Calculated properties

PET-MAD-S 1.6 (machine-learned potential) gives aluminum orthoniobate (AlNbO4) in P2/c, No. 13 a volume of 10.0 Å³ per atom.

r2SCAN+rVV10+SOC predicts that Ge2 In1 O7 Y1 in C2, No. 5 (+1% biaxial strain in the (001) plane) has a volume of 13.4 Å³ per atom.

MACE-MPA-0 (machine-learned potential) predicts that Al3 Co1 Ta2 in R-3m, No. 166 (at 10 GPa) has a volume of 14.1 Å³ per atom.

r2SCAN predicts that Ca1 Ge2 Pd4 in P42/mnm, No. 136 has a volume of 17.2 Å³ per atom.

LDA gives Cd3Zn2S2Te3 in Imm2 a volume of 27.0 Å³ per atom.

r2SCAN+U gives Li2 O5 V3 in C2/m, No. 12 a volume of 9.0 Å³ per atom.

r2SCAN+rVV10 predicts that Mo1 O12 Se3 Y2 in P-1, No. 2 has a volume of 12.9 Å³ per atom. When it is measured, the volume is 13.04 Å³/atom (298 K, diffraction).

HSE06 predicts that Sb1 Sc4 Te4 in C2/m, No. 12 (+1% uniaxial strain along [001]) has a volume of 27.8 Å³ per atom.

r2SCAN+rVV10 predicts that C11H15N5OS2 in P-1, No. 2 has a volume of 9.9 Å³ per atom.

r2SCAN predicts that Ag2 Se4 Sn1 Y1 in P2/m, No. 10 has a volume of 23.7 Å³ per atom.

r2SCAN predicts that In1 Sn2 Zn1 in P4/mmm, No. 123 has a volume of 24.1 Å³ per atom.

r2SCAN predicts that AgCu3Ta4O12 in Im-3 has a volume of 11.1 Å³ per atom.

r2SCAN predicts that As1 Mg2 Pd8 in P4/mmm, No. 123 has a volume of 15.6 Å³ per atom.

r2SCAN+rVV10 predicts that C7H6O3S in P21/c, No. 14 has a volume of 9.7 Å³ per atom.

r2SCAN+rVV10 gives C9H17NO6 in P21, No. 4 a volume of 7.7 Å³ per atom. Measurements on C9H17NO6 (P21) find a volume of 8.29 Å³/atom (293 K, diffraction).

PBEsol predicts that Ti2ZnN MAX phase has a volume of 12.8 Å³ per atom.

PBEsol predicts that Sr2SSe in P4/mmm (-1.5% biaxial strain in the (110) plane) has a volume of 27.5 Å³ per atom.

r2SCAN+rVV10 gives Bi2 S1 Se2 in C2/m, No. 12 (at 0.5 GPa) a volume of 28.5 Å³ per atom.

r2SCAN predicts that Cu6 Ga2 Zn1 in C2/m, No. 12 has a volume of 12.3 Å³ per atom.

r2SCAN gives Ac1 O7 Rb2 Ta2 in I4/mmm, No. 139 a volume of 15.4 Å³ per atom.

r2SCAN predicts that Fe1 Sb1 Se1 in P21/c, No. 14 has a volume of 18.0 Å³ per atom.

r2SCAN gives Pt5Ag in P4/mmm a volume of 15.6 Å³ per atom.

r2SCAN gives Au1 Ba1 Sn1 in Imm2, No. 44 (remark: doubtful: two programs disagree under PBEsol) a volume of 29.4 Å³ per atom.

r2SCANh gives B2 S6 Sr3 in C2/c, No. 15 a volume of 23.4 Å³ per atom. In experiments on it, the volume is 23.05 Å³/atom (diffraction).